Computed values

1. GeHf2 (I4/mcm): r2SCAN meta-GGA mass density 12.39 g/cc, cohesive energy of the solid 6.25 eV per atom, electronic density of states at the Fermi level N(E_F) 0.367 per eV per atom
2. As2BaTe4 (Fdd2): r2SCAN+rVV10 E above hull 87 meV per atom, cohesive energy of the solid 3.16 eV per atom, mass density 5.70 g/cc, DFT+SOC formation energy -0.532 eV per atom
3. Hf2ZrInN (P4/mmm): r2SCAN meta-GGA average imaginary part of the interband relative permittivity (800–2500 nm) 32
4. CaZnOS (calcium zinc oxysulfide) (P6_3mc): r2SCAN meta-GGA magnetic moment per atom 0.00 Bohr magnetons per atom
5. CrSiTe3 (R-3), +2.4% uniaxial strain along [1-100], other dimensions held: r2SCAN+D3(BJ) average distance from each atom to its closest neighbor 2.528 Å, distance from silicon to the closest atom in its first coordination shell 2.270 Å, longest Si–X distance (X = first-shell neighbor) 2.534 Å
6. Cu2OSe (I-42d): PET-OMat-S (machine-learned potential) (remark: without LO-TO splitting) highest-frequency Γ mode without LO–TO splitting 441 cm-1
7. Ga2Ni3Yb (P6/mmm): r2SCAN meta-GGA orbital-resolved DOS at E_F for Yb 5d (eV⁻¹ per Yb atom) 0.19, orbital-resolved DOS at E_F for Yb 4f (eV⁻¹ per Yb atom) 3.52, orbital-resolved DOS at E_F for Ni 3d (eV⁻¹ per Ni atom) 0.30, orbital-resolved DOS at E_F for Ga 4s (eV⁻¹ per Ga atom) 0.024, orbital-resolved DOS at E_F for Ga 4p (eV⁻¹ per Ga atom) 0.25
8. CsFH2Sr (P4/mmm): r2SCAN+D3(BJ)-ATM electron band mass 0.46 m₀
9. BaCd4S3Se2 (P-4m2): HSE06 hybrid DFT calculated band-gap energy 2.17 eV
10. Ag2Pd3Pt3 (P2/m): LDA (VWN) (remark: doubtful: it includes the strain energy of another functional's geometry) formation energy referenced to the R-3m phases of Pt3Ag and Pd3Ag -19.88 meV per atom
11. Au2Y3Zn (P4/mmm): DFT (PBEsol) bulk elastic modulus 84 GPa
12. MnS10Ta4 (R3m): r2SCAN+rVV10 orbital-resolved DOS at E_F for Mn 3d (eV⁻¹ per Mn atom) 0.17, orbital-resolved DOS at E_F for Ta 5d (eV⁻¹ per Ta atom) 1.23, orbital-resolved DOS at E_F for S 3p (eV⁻¹ per S atom) 0.17
13. IrLa2Si2 (C2/m): r2SCAN meta-GGA 450 nm reflectance 43 %, 550 nm reflectance 45 %, 633 nm reflectance 48 %, 650 nm reflectance 49 %
14. Fr3PoF8 (I-42m): r2SCAN meta-GGA average QTAIM charge of Fr 0.95 e, average QTAIM charge of Po 3.04 e, average QTAIM charge of F -0.73 e
15. BiO2PuY (I4mm): r2SCAN meta-GGA orbital-resolved DOS at E_F for Y 4d (eV⁻¹ per Y atom) 0.097, orbital-resolved DOS at E_F for Bi 6s (eV⁻¹ per Bi atom) 0.017, orbital-resolved DOS at E_F for Bi 6p (eV⁻¹ per Bi atom) 0.54, orbital-resolved DOS at E_F for Pu 6d (eV⁻¹ per Pu atom) 0.12, orbital-resolved DOS at E_F for Pu 5f (eV⁻¹ per Pu atom) 1.72, orbital-resolved DOS at E_F for O 2p (eV⁻¹ per O atom) 0.041
16. YCrO4 (yttrium chromate(V)) (I4_1/amd): PBE0 polycrystalline shear modulus G 51.6 GPa, polycrystalline elastic modulus E 137 GPa, orientation-averaged Poisson's ratio 0.330, elastic modulus C11 221 GPa, elastic modulus C12 57.5 GPa, elastic modulus C13 89.4 GPa
17. ScHfCu10 (Pmmm): r2SCAN meta-GGA orbital-resolved DOS at E_F for Sc 3d (eV⁻¹ per Sc atom) 1.24, orbital-resolved DOS at E_F for Hf 5d (eV⁻¹ per Hf atom) 1.86, orbital-resolved DOS at E_F for Cu 3d (eV⁻¹ per Cu atom) 0.18
18. Al3Cu2Rh (P4/mmm), Pb-on-Al substitution (Pb_Al) (next to 6 Al, 4 Cu and 4 Rh), substitution level 1/12: HSE06 hybrid DFT D(E) averaged from about 0.4 eV below to about 0.4 eV above E_F 0.287 states/eV per atom
19. PdP2O6 (Pmna): HSE06 hybrid DFT lowest optical phonon frequency at Γ (imaginary shown as negative) 39.37 cm-1
20. BRh6Sn4 (P6_3/mmc): r2SCAN meta-GGA 450 nm reflectance 51 %, 550 nm reflectance 60 %, 633 nm reflectance 61 %, 650 nm reflectance 61 %
21. BaGe2Te3Ti2 (Cmcm), spin-orbit: if heavy: the bands' velocities (r2SCAN, with PBEsol's spin-orbit correction) ħω_p (r2SCAN, incl. any SOC correction) 2.34 eV
22. CdSiH6 (R-3): PET-MAD-S 1.6 (machine-learned potential) elastic modulus C44 29.26 GPa, isotropic Poisson ratio (VRH) 0.119, longitudinal wave velocity of the polycrystalline aggregate 4.105 km/s, polycrystalline transverse sound velocity 2.699 km/s, Debye temperature derived from elastic moduli 403.8 K
23. Co2PoO3Cl2 (P21/m): r2SCAN+U+rVV10 E above hull 12 meV per atom, mass density 5.52 g/cc, DFT+SOC formation energy -1.082 eV per atom
24. orthorhombic PtSi (Pnma): BEEF-vdW formation energy from the elements -0.59 eV per atom; vs experiment: formation enthalpy = -120 kJ/mol (298.15 K)